First-principles data

In the lab, Bi2SeS2 (Pnma) shows a thermal conductivity of 0.87 W/(m K) (polycrystal, 99% dense, 295 K, less the electrons' part, laser flash) and a thermal conductivity of 0.72 W/(m K) (polycrystal, 98% dense, 295 K, less the electrons' part, laser flash). Within r²SCAN+rVV10, rhombohedral Bi$_{2}$SeS$_{2}$ (R$\bar{3}$m, rhombohedral) is found to have a lattice thermal conductivity κ$_{a}$ at room temperature from r2SCAN BTE calculations of 3.12 W/mK, a b-axis κ$_{l}$ at room temperature obtained by solving the BTE with the r²SCAN functional of 3.12 W/mK, a r2SCAN BTE lattice thermal conductivity along c at room temperature of 0.94 W/mK, a phonon mean free path at 50% cumulative lattice thermal conductivity at room temperature (BTE, r2SCAN) of 31.7 nm, an isotope-pure κ$_{ph}$ at room temperature, averaged over directions (BTE, r2SCAN) of 2.40 W/mK and a proportion of heat-carrying phonon scattering due to four-phonon interactions in an r2SCAN BTE calculation at room temperature of 8.6 %.

Cu2InGaSeS3 (P1) was studied in r2SCAN, where its lattice thermal conductivity κ$_{a}$ at room temperature from r2SCAN BTE calculations equals 6.88 W/mK, its b-axis κ$_{l}$ at room temperature obtained by solving the BTE with the r²SCAN functional equals 6.18 W/mK, its r2SCAN BTE lattice thermal conductivity along c at room temperature equals 7.11 W/mK, its phonon mean free path at 50% cumulative lattice thermal conductivity at room temperature (BTE, r2SCAN) equals 183.5 nm, its isotope-pure κ$_{ph}$ at room temperature, averaged over directions (BTE, r2SCAN) equals 6.62 W/mK and its proportion of heat-carrying phonon scattering due to four-phonon interactions in an r2SCAN BTE calculation at room temperature equals 13.5 %.

CsGaS$_{2}$-mC16 (C2/c, monoclinic) was studied in r2SCAN, where its lattice thermal conductivity κ$_{a}$ at room temperature from r2SCAN BTE calculations equals 0.94 W/mK, its b-axis κ$_{l}$ at room temperature obtained by solving the BTE with the r²SCAN functional equals 0.47 W/mK, its r2SCAN BTE lattice thermal conductivity along c at room temperature equals 3.56 W/mK, its phonon mean free path at 50% cumulative lattice thermal conductivity at room temperature (BTE, r2SCAN) equals 8.6 nm, its isotope-pure κ$_{ph}$ at room temperature, averaged over directions (BTE, r2SCAN) equals 1.56 W/mK and its proportion of heat-carrying phonon scattering due to four-phonon interactions in an r2SCAN BTE calculation at room temperature equals 22.0 %.

triclinic KNaSnSi$_{3}$As$_{6}$ (P$\bar{1}$, triclinic) was studied in r2SCAN, where its lattice thermal conductivity κ$_{a}$ at room temperature from r2SCAN BTE calculations equals 0.85 W/mK, its b-axis κ$_{l}$ at room temperature obtained by solving the BTE with the r²SCAN functional equals 0.76 W/mK, its r2SCAN BTE lattice thermal conductivity along c at room temperature equals 0.34 W/mK, its phonon mean free path at 50% cumulative lattice thermal conductivity at room temperature (BTE, r2SCAN) equals 3.0 nm, its isotope-pure κ$_{ph}$ at room temperature, averaged over directions (BTE, r2SCAN) equals 0.67 W/mK and its proportion of heat-carrying phonon scattering due to four-phonon interactions in an r2SCAN BTE calculation at room temperature equals 21.7 %.